Ca2Co2O5 (space group P2/c) was studied in r²SCAN+U, where its net magnetic moment equals 0.0 μB per atom.
Within r2SCAN meta-GGA, TmFePd<sub>6</sub> (space group P4/mmm) (remark: 4f moments left out; the magnetic order is undecided) is found to have a net magnetic moment of 0.5 μB per atom.
GdSCl (space group P4/nmm) was studied in B3PW91, where its net magnetic moment equals 2.3 μB per atom.
SiO(NO3)2 (space group Fmmm) was studied in r²SCAN+rVV10, where its net magnetic moment equals 0.0 μB per atom.
Within HSE06+D3, VMoF<sub>8</sub> (space group P2<sub>1</sub>) (remark: the magnetic order is undecided) is found to have a net magnetic moment of 0.0 μB per atom.
Within r2SCAN meta-GGA, PbSb2O6-type manganese antimonate is found to have a net magnetic moment of 0.0 μB per atom. When it is measured, the saturation moment per atom is 0.5444 μB (powder, in a saturating field, 2.4 K, pulsed-field magnetisation up to 25 T).
Within r2SCAN meta-GGA, Ni<sub>5</sub>Cu<sub>7</sub> (space group P3m1) (+2.4% biaxial strain in the (0001) plane) (remark: doubtful: the run may have ended in a false, metastable or unconverged electronic or spin state) is found to have a net magnetic moment of 0.2 μB per atom.
Y4RuZn (space group F-43m) was studied in r2SCAN meta-GGA, where its net magnetic moment equals 0.0 μB per atom.
Within r2SCAN meta-GGA, La<sub>2</sub>MnAgAs<sub>2</sub>O<sub>2</sub> (space group P-4m2) is found to have a net magnetic moment of 0.5 μB per atom.
Li<sub>2</sub>Tl<sub>3</sub>NpSe<sub>6</sub> (space group C2/m) was studied in r²SCAN+rVV10, where its net magnetic moment equals 0.0 μB per atom.
Ti<sub>2</sub>GeO<sub>5</sub> (space group Pnma) was studied in r²SCAN+U, where its net magnetic moment equals 0.0 μB per atom.
TiVCoRuAs2 (space group P21/m) was studied in r2SCAN meta-GGA, where its net magnetic moment equals 0.0 μB per atom.
CaNi4Cu (space group F-43m) was studied in r2SCAN meta-GGA, where its net magnetic moment equals 0.3 μB per atom.
Within r²SCAN+U+rVV10, RbMnBr<sub>4</sub> (space group C2/c) is found to have a net magnetic moment of 0.7 μB per atom.
Within rVV10, tetragonal Mo5Si3 (space group I4/mcm) is found to have a net magnetic moment of 0.0 μB per atom.
LaRu<sub>4</sub>Sb<sub>12</sub> (space group Im-3) was studied in DFT (PBEsol), where its net magnetic moment equals 0.0 μB per atom.
Within DFT (PBEsol), Pt2NiAgCo8 (space group P2/m) (+2% uniaxial strain along [010]) is found to have a net magnetic moment of 1.3 μB per atom.
Cs2TaBr2Cl4 (space group I4/mmm) was studied in r²SCAN+rVV10, where its net magnetic moment equals 0.1 μB per atom.
Ag5Cr2F12 (space group C2/m) was studied in r²SCAN+U, where its net magnetic moment equals 0.0 μB per atom.
rock-salt rubidium fluoride (space group Fm-3m) was studied in r²SCAN0, where its net magnetic moment equals 0.0 μB per atom.
PdAlCrO<sub>6</sub> (space group P4<sub>2</sub>nm) was studied in r2SCAN meta-GGA, where its net magnetic moment equals 0.0 μB per atom.
Within r2SCAN meta-GGA, Sc<sub>6</sub>Co<sub>3</sub>In<sub>2</sub>Ga (space group Cmmm) is found to have a net magnetic moment of 0.2 μB per atom.
TiCo<sub>2</sub>Au (space group P4/mmm) was studied in r2SCAN meta-GGA, where its net magnetic moment equals 0.3 μB per atom.
Rb3AuPb4 (space group Pmmn) was studied in r2SCAN meta-GGA, where its net magnetic moment equals 0.0 μB per atom.